DFT results

LaMnSi₂ (Cmcm) | DFT (r2SCAN) | largest atomic moment 3.50 μB | magnetisation 0.00 T | size of the spin polarisation at Fermi level 0.0 % | lead of parallel spins over the best other order -81 meV per magnetic atom; vs experiment: ordered moment = 2.07 μB (TbFeSi2 type, for Mn, neutron diffraction), saturation moment per atom = 0.45 μB (powder, 4.2 K, magnetisation extrapolated to infinite field)
SbSc₃Te₃ (P2₁/m) | DFT (r2SCAN) | density 5.17 g/cm³ | energy above competing phases 26 meV/atom | cohesive energy 4.39 eV/atom
AuPd2InSn2 (P-3m1) | DFT (PBEsol) (remark: without LO-TO splitting) | highest zone-center phonon frequency 166 cm-1
Al₃LiN₂O₂ (P3̄m1) | DFT (r2SCAN) | formation energy -2.15 eV/atom